Experimentally, ScAu4 (I4/m) has a formation enthalpy of -0.5939 eV/atom (high-temperature direct synthesis calorimetry).
Task: estimate the PBEsol result for ScAu4 (space group I4/m, tetragonal).
Answer: ΔH_f -0.59 eV atom⁻¹

When NiAl (Pm-3m) is measured, the volume is 11.96 Å³/atom (diffraction).
Task: estimate the rSCAN result for B2 nickel monoaluminide (space group Pm-3m, cubic).
Answer: volume 11.7 Å^3/atom

Q: What does r²SCAN give for Li2Mg2HgCd5 (space group R-3m, rhombohedral)?
A: The volume is 20.1 Å^3/atom.

Task: estimate the r²SCAN result for ZrPd2Cd (space group Fm-3m, cubic).
Answer: shear modulus G 37 GPa and E 103 GPa

Q: What does r²SCAN give for KLiCd3O4 (space group Cm, monoclinic)?
A: The m_e* is 0.29 m₀.

Q: What does HSE06 give for CoAuCl3 (space group R-3c, rhombohedral)?
A: The theoretical direct band gap is 3.13 eV.

Q: What does r²SCAN give for YbSiF6 (space group R-3, rhombohedral)?
A: The ρ_calc is 4.84 g/cc and the cohesive energy (E_coh) is 5.17 eV atom⁻¹.

In the lab, CaMn2O4 (marokite, Pbcm) shows a density of 4.64 g/cm³ (single crystal).
Q: What does r2SCAN+U+rVV10 give for CaMn2O4 (space group P21/m)?
A: The ρ_calc is 4.73 g/cc.

When MgO (periclase, Fm-3m) is measured, the Debye temperature is 942 K (298 K, from elastic constants, from room-temperature elastic data).
Task: estimate the PBEsol result for B4 magnesia.
Answer: Θ_D (elastic) 560.5 K, elastic tensor component C11 190.9 GPa, elastic tensor component C12 102.2 GPa, elastic tensor component C13 97.54 GPa, elastic tensor component C33 105.8 GPa and elastic tensor component C44 60.93 GPa

Q: What does r2SCAN+D4 give for gallium oxychloride (space group Pca21, orthorhombic)?
A: The volume is 19.7 Å^3/atom.

Q: What does r2SCAN+rVV10 give for BaZnAl (space group Pnma, orthorhombic)?
A: The magnetic moment per atom is 0.00 Bohr magnetons per atom.

Q: What does r²SCAN give for In2Bi (space group P63/mmc, hexagonal)?
A: The ρ_calc is 8.38 g/cc, the decomposition energy ΔE_d (compound minus competing phases) is 85 meV atom⁻¹, the cohesive energy (E_coh) is 2.33 eV atom⁻¹ and the total density of states (TDOS) at E_F is 0.42 per eV per atom.

Task: estimate the r2SCAN+rVV10 result for TiPtZn2 (space group Fm-3m, cubic).
Answer: spectral bandwidth of optical hyperbolicity 0.00 eV, metric chroma (C*) 17, L* value 77, a* -7, CIELAB yellow-blue coordinate b* 16 and minimum plasma energy over polarizations 2.76 eV

Q: What does LDA give for a freestanding sheet of molybdenum disulphide (180°-twisted bilayer, S-on-S stacking)?
A: The CBM depth below vacuum is 4.36 eV.

Task: estimate the r²SCAN result for BaPd2Cd3 (space group P6/mmm, hexagonal).
Answer: ρ_calc 8.29 g/cc, cohesive energy (E_coh) 2.75 eV atom⁻¹ and total density of states (TDOS) at E_F 0.60 per eV per atom

Task: estimate the r2SCAN+D3(BJ) result for CdHgTe2 (space group P3m1, trigonal).
Answer: G_H 13.45 GPa, VRH-averaged elastic modulus E 36.47 GPa, elastic tensor component C11 61.37 GPa, elastic tensor component C12 36.05 GPa and elastic tensor component C13 28.01 GPa